SnGeSe2, sheet, +3.6% biaxial strain in its plane by HSEsol -> computed Eg 1.73 eV
SrGaO(BO3) in P-6 by r2SCAN -> computed Eg 4.08 eV
TlZn4AsSe4 in Imm2 by HSE06 -> computed Eg 1.06 eV
CuPaO4 in P4/nmm by HSE06 -> computed Eg 2.44 eV
grumiplucite (Bi2HgS4) by HSE06 -> computed Eg 1.70 eV [experiment: band gap 1.41 eV (powder, diffuse reflectance)]
HfSiTe in P4/nmm by rev-vdW-DF2 -> computed Eg 0.00 eV
Rb3Sb in P6_3/mmc, in the unit cell of K3Sb by r2SCAN -> computed Eg 0.56 eV [experiment: Rb3Sb (cubic, Li3Bi type, Fm-3m): band gap 1.0 eV (p-type)]
rock-salt AgBr in Fm-3m, at 2 gigapascals by GFN1-xTB (tight binding) -> computed Eg 1.77 eV [experiment: AgBr (Fm-3m) at ambient pressure: band gap 2.68 eV]